DFT results

According to r2SCAN, Y$_{2}$RhGa (P2$_{1}$/m, monoclinic) has a volume per atom of 22.5 Å3/atom.
According to HSE06+BSE, wolframite-type GaTaO$_{4}$ (+2% biaxial (010) strain at constant perpendicular cell length) has a binding energy of the lowest zero-momentum exciton of 0.524 eV and a refractive index at 589 nm including excitonic effects of 2.281.
According to r2SCAN, CaCd$_{2}$Sb$_{2}$ (P-3m1, trigonal) (under 6 GPa) (remark: doubtful) has an average high-frequency dielectric constant of 13.24, a κ$_{l}$,avg (300 K) of 3.043 W/m-K, a κ$_{L}$ perpendicular to c at 300 K of 3.133 W/m-K, a lattice thermal conductivity κ$_{L}$ along c at 300 K of 2.863 W/m-K, a κ$_{l}$,avg (300 K, no isotope scattering) of 3.063 W/m-K and a long-wavelength index of refraction (isotropic average) of 3.638. As measured, CaCd2Sb2 (P-3m1) at ambient pressure has a thermal conductivity of 1.06 W/(m K) (295 K, less the electrons' part, measured total less a negligible Wiedemann-Franz part).
According to r²SCAN+rVV10, Li$_{3}$NbO$_{4}$ (100) [I-43m] with a BeO (10-10) [P6$_{3}$mc] overlayer has an interface separation energy of 0.907 J m⁻², a shortest distance across the interface of 1.71 Å and an interfacial dipole energy of 0.991 eV.
According to r2SCAN, Sr12Au6In (Im-3) has an unscreened intraband plasma energy of 1.73 eV, a lowest plasmon frequency of 8.26 eV, a plasmonic quality factor −ε$_{1}$/ε$_{2}$ at 633 nm of 0.33, a solar absorptance of an opaque sample of 43 %, a visible light transmission (VLT) through a 10 nm film of 44 % and an average interband contribution to Im(ε) in the 800–2500 nm range of 31.
At the r2SCAN level, CaAsS3 (P21/c) shows a C$_{46}$ of 2.9 GPa.
At the HSE06 level, a configurationally random alloy of Nb$_{1.75}$V$_{0.25}$O$_{5}$ (C2/c, monoclinic) shows a computed band gap of 3.60 eV.
According to r2SCAN, ZnV$_{4}$S$_{8}$ (F-43m, cubic) has a Bader volume averaged over Zn sites of 12.9 Å³, a Bader volume averaged over V sites of 9.1 Å³ and a Bader volume averaged over S sites of 22.9 Å³.
At the r2SCAN level, a (111) slab of ZrRh$_{3}$B (Pm-3m, cubic) (terminated by a half-occupied layer of B, with ZrRh$_{3}$ beneath) shows an outward shift δz of outer B atoms with respect to mid-slab of -0.07 Å.
According to r²SCAN with HSE06's shift, Se$_{61}$Ge$_{17}$Sb$_{13}$As$_{9}$ glass (remark: a learned potential made the glass) has an optical constant n at 1550 nm of 2.770.
At the r²SCAN+rVV10 with HSE06 band edges level, a Co$_{\mathrm{Cd}}$ center in ordered Hg$_{0.25}$Cd$_{0.75}$Se (Pmn2$_{1}$, orthorhombic) (2a site (0, 0.83, 0.5), most favorable growth conditions for the defect) shows a midgap formation energy of 0.16 eV.
According to r2SCAN, EuMoO4F (P21/c) has an O 2p orbital occupancy per atom of 4.7, a mean energy of the filled oxygen 2p states measured from the valence band edge of -2.04 eV, a F 2p orbital occupancy per atom of 5.5 and a mean energy of the filled fluorine 2p states measured from the valence band edge of -2.56 eV.
According to r2SCAN, NaPrS2 (R-3m) has a valence-band hole effective mass within the ab plane of 2.3 m₀ and a hole eff. mass (c direction) of 0.83 m₀.
At the r²SCAN+rVV10 level, CoMnSe2 (P-4m2) shows an elastic shear modulus of 14.8 GPa, a Young's modulus of 36.8 GPa, a Poisson's ratio ν of 0.24, a crystal density of 5.15 g/cm³, a bulk modulus of 21.3 GPa and a universal elastic anisotropy index of 1.2.
At the r2SCAN level, Cs$_{2}$PaNp$_{3}$O$_{12}$ (P-1, triclinic) shows a N$_{V}$ (300 K) of 7.1e+20 per cm³, a spacing between the uppermost valence band and the next one of like spin of 0.30 eV and a splitting between the highest spin-up and highest spin-down valence states of 0.79 eV.
At the r²SCAN+rVV10 level, ThSe$_{2}$ (101) [Pnma] with a SnSe (100) [Pnma] overlayer shows an interface separation energy of 0.35 J m⁻², a shortest distance across the interface of 2.73 Å and an interfacial dipole energy of -1.06 eV.
At the r²SCAN+rVV10 level, Ag₂HgS₂SnTe₂ (Fmm2, no. 42) shows an absorptive part of the interband relative permittivity at 3 eV of 5.1 and an absorptive part of the interband relative permittivity at 5 eV of 7.1.
According to r²SCAN+rVV10, C8H16Br2S2Se (C2/c) has an effective mass of electrons of 1.10 m₀.
At the r2SCAN level, Zn3MnS4 (P3m1) shows an energy above hull (E$_{hull}$) of 10 meV atom⁻¹, a cohesive energy (E$_{coh}$) of 3.44 eV/atom and a crystal density of 3.93 g/cm³.
At the r2SCAN level, Y$_{5}$Cu$_{2}$Al (I4/mcm, tetragonal) shows a ρλ along the worst axis of 21.6 ×10⁻¹⁶ Ω m² and a spin polarization P of the electric current of 1 %.
According to r2SCAN, CdAu$_{5}$Ag$_{2}$ (Immm, orthorhombic) has a volume per atom of 17.7 Å3/atom.
According to r2SCAN, a (001) slab of Fe$_{2}$Pt (I4$_{1}$/amd, tetragonal) has a workfunction of 4.61 eV.
At the r²SCAN+rVV10 level, C$_{12}$H$_{6}$O$_{4}$S$_{4}$ (P2$_{1}$/c, monoclinic) shows an energy above hull (E$_{hull}$) of 358 meV atom⁻¹, a cohesive energy (E$_{coh}$) of 5.10 eV/atom and a crystal density of 1.83 g/cm³.
According to r2SCAN, Mg2MoRu (P4mm) has an unscreened intraband plasma energy of 3.29 eV, a lowest unscreened intraband plasma energy over electric-field directions of 1.60 eV, a lowest plasmon frequency of 14.62 eV, a solar absorptance of an opaque sample of 44 %, a visible light transmission (VLT) through a 10 nm film of 14 % and a width of the hyperbolic frequency range of 0.12 eV.
At the r2SCAN level, Sr$_{4}$HgSn$_{2}$ (R-3m, rhombohedral) shows an energy above hull (E$_{hull}$) of 6 meV atom⁻¹, a cohesive energy (E$_{coh}$) of 2.76 eV/atom, a crystal density of 5.05 g/cm³ and a formation energy with SOC of -0.747 eV/atom.
According to r²SCAN+rVV10 with HSE06 band edges, a V$_{\mathrm{H}}$ center in C$_{14}$H$_{10}$N$_{6}$S$_{4}$Zn (P2$_{1}$2$_{1}$2, orthorhombic) (4c site (0.22, 0.22, 0.93), in equilibrium with the host's decomposition products) has a midgap formation energy of 1.47 eV.
According to PET-OMat-S (machine-learned potential), Cu$_{2}$Ga$_{2}$SeTe$_{3}$ (C2, monoclinic) (-1.2% (001) biaxial strain) has a frequency of the lowest Γ-point optical mode (negative values denote imaginary frequencies) of 51.38 cm-1.
According to r²SCAN+rVV10, RbCaF$_{3}$ (110) [Pm-3m] with an YCu$_{5}$ (0001) [P6/mmm] overlayer (remark: this method failed a lab check: work of separation) has an interface separation energy of 1.06 J m⁻².
According to r²SCAN+rVV10, Fddd TiGe2(111) on I-42d CuAlS2(101) (remark: this method failed a lab check: work of separation) has an interface separation energy of 0.86 J m⁻².
According to r²SCAN+SOC, ordered Mg$_{0.5}$Hg$_{0.5}$Te (I-42d, tetragonal) has an intrinsic electrical conductivity divided by the relaxation time at 600 K of 0.00014 ×10¹⁸ per Ω m s and an intrinsic electrical conductivity divided by the relaxation time at 900 K of 0.0073 ×10¹⁸ per Ω m s.
At the r2SCAN level, MgCu$_{5}$Au$_{7}$ (Imm2, orthorhombic) shows a N(E$_{F}$) of 0.28 per eV per atom.
At the r2SCAN level, Sm$_{4}$Ge$_{3}$S$_{12}$ (R3c, rhombohedral) (remark: without LO-TO splitting) shows a highest Γ-point phonon frequency of 423 cm-1.